## KGdPt5Cd2 (R-3m)
r2SCAN results
crystallographic density Dx: 12.96 g/cm³
atomization energy per atom: 4.59 eV atom⁻¹
DOS(EF): 0.43 per eV per atom

## Nb2Mn3Fe (P6_3/mmc)
r2SCAN results
signed distance to the hull of all other phases (positive above): -6 meV per atom
DOS(EF): 0.75 per eV per atom

## Ca3Ag7Ga2 (C2/m), ISPIN = 1
r2SCAN results
enthalpy of formation: -0.28 eV atom⁻¹

## tetragonal LaOCl
PET-OMAD-S (machine-learned potential) results
lowest Γ-point phonon frequency excluding acoustic modes (imaginary reported as negative): 56.62 cm-1

## B2PSb (R3m), +1.5% strain applied along the [0001] axis
PBEsol results
lattice parameter a: 3.446 Å
lattice parameter c: 17.25 Å
crystallographic density Dx: 4.896 g/cm³
average nearest-neighbor distance: 2.036 Å
minimum distance from B to its nearest neighbors: 1.942 Å
first-shell B bond distance (max.): 2.308 Å

## SrNiP (P-6m2)
anisotropic Eliashberg theory in PBEsol results
superconducting transition temperature from anisotropic Eliashberg theory: 0.1 K

## LiScO2 (I41/amd)
r2SCAN+rVV10 results
volume per atom: 10.0 Å³ per atom

## GeSb2Se4 (R3m), freestanding sheet, 1 monolayer
rev-vdW-DF2 results
cleavage energy: 0.39 J m⁻²

## β-PbO
r2SCAN results
remark: without LO-TO splitting
maximum zone-center phonon frequency (no LO-TO splitting): 451 cm-1

## ordered Na0.5Li0.5F (P-4m2)
HSE06, on the structure from r2SCAN+rVV10 results
HSE06 electronic dielectric constant: 1.70

## cubic spinel Zn2GeO4
HSE06 results
total magnetic moment per atom: 0.00 μB/atom

## Heusler Ni2MnSi
r2SCAN results
total magnetic moment per atom: 1.07 μB/atom

## LiInO2 (P4_12_12)
r2SCAN results
total magnetic moment per atom: 0.00 μB/atom

## WO3 (P31m)
r2SCAN results
enthalpy of formation: -2.30 eV atom⁻¹
expt.: WO3 (monoclinic, P21/c): formation enthalpy -842.7 kJ/mol (298 K)

## MnNi2P (Cmcm)
r2SCAN+rVV10 results
total magnetic moment per atom: 0.00 μB/atom

## SrAlO(BO3) (Pccn)
PBEsol results
crystallographic density Dx: 3.29 g/cm³

## defect chalcopyrite CdGa2Se4 (I-4)
r2SCAN+rVV10 results
crystallographic density Dx: 5.28 g/cm³
signed distance to the hull of all other phases (positive above): -18 meV per atom
atomization energy per atom: 3.33 eV atom⁻¹
expt.: density 5.32 g/cm³ (defect chalcopyrite)

## ordered AlSb0.5As0.5 (P-4m2)
LDA results
ΔH_mix relative to AlAs (F-43m) and AlSb (F-43m): 32.33 meV per atom

## BiCuSeCl2 (Pnma)
HSE06 results
calculated energy band gap: 1.79 eV
expt.: band gap 1.33 eV (powder, 300 K, diffuse reflectance)

## Ba4Bi3 (I-43d)
a learned potential, quasi-harmonic to first order, on a structure that the potential relaxed and DFT didn't results
average linear thermal expansion coefficient at room temperature (machine-learning potential): 17.9 ×10⁻⁶ K⁻¹
thermodynamic Grüneisen parameter at room temperature computed with a machine-learned interatomic potential: 1.57
thermal pressure coefficient αK_T at room temperature (MLIP): 1.54 MPa/K
a-axis CTE at room temperature (MLIP): 17.9 ×10⁻⁶ K⁻¹
linear thermal expansion coefficient along the b axis at room temperature from a machine-learned potential: 17.9 ×10⁻⁶ K⁻¹
αc (300 K, MLIP): 17.9 ×10⁻⁶ K⁻¹

## YPt2Pb (P6_3/mmc)
r2SCAN+rVV10 results
volume per atom: 20.8 Å³ per atom

## FeAs2(010) surface (Pnnm), slab thickness = 11.7 Å
LDA results
remark: doubtful
average nearest-neighbor distance: 2.286 Å
geometric slab thickness excluding atomic radii: 10.57 Å
minimum interatomic distance: 2.209 Å

## Ba8Mn13Ge3O40 (P-1)
r2SCAN+U results
enthalpy of formation: -2.25 eV atom⁻¹

## Pb2IBr2Cl (Pmn2_1)
r2SCAN+rVV10 results
CBM effective mass: 0.49 mₑ

## ordered W0.625Mo0.375 (R32)
PBEsol results
C33: 421.9 GPa
C44: 166.9 GPa
Poisson's ratio (Hill): 0.315
longitudinal acoustic velocity (polycrystalline average): 5.444 km/s
transverse wave speed cT in a polycrystalline solid: 2.831 km/s
elastic-constant Debye temperature TD: 375.8 K

## ErRu2P2 (I4/mmm)
r2SCAN results
remark: 4f levels left out
calculated energy band gap: 0.00 eV

## Ti3Mo3Sn2 (R32)
r2SCAN results
enthalpy of formation: -0.24 eV atom⁻¹

## Pb2ZnO3 (P4mm), In substituting for Pb (site 3 of 4), 25% In
SCAN results
net spin magnetic moment per cell: 0.972 μB
largest atomic spin magnetic moment: 0.265 μB

## orthorhombic K3SbS4
the Bethe-Salpeter equation (on r2SCAN's bands) results
total oscillator strength density of the lowest-lying bright exciton: 0.31 per nm³
E(S1) − E(T1): 323.2 meV
oscillator strength of the first bright exciton along its strongest polarization direction: 0.9 per nm³
Bethe-Salpeter binding energy Eb of the first singlet exciton: 1.110 eV
E(first bright exciton) − E(S1): 490 meV
offset above S1 of the lowest singlet exciton that is not optically dark: 485 meV

## BiScSe2 (R-3m)
r2SCAN+rVV10 results
total magnetic moment per atom: 0.00 μB/atom

## EuGa2 (Immm)
r2SCAN results
crystallographic density Dx: 7.21 g/cm³
signed distance to the hull of all other phases (positive above): 31 meV per atom
atomization energy per atom: 3.23 eV atom⁻¹
DOS(EF): 0.46 per eV per atom

## columbite NiNb2O6
r2SCAN+U results
enthalpy of formation: -2.65 eV atom⁻¹